Computed values

monoclinic Y6C3Te2 (C2/m); r2SCAN; average volume per atom 23.5 Å³ per atom
hexagonal CaSeO4 (P6422); r2SCAN; average volume per atom 16.4 Å³ per atom
Fe0.75Mn0.25Si (P213), random alloy; r2SCAN; average volume per atom 11.1 Å³ per atom
monoclinic BiO2 (C2/c), under uniaxial strain of -2.4% in the [100] direction; vdW-DF3-opt2; average volume per atom 14.2 Å³ per atom [experiment: unstrained BiO2 (C2/c): volume 13.98 Å³/atom (diffraction)]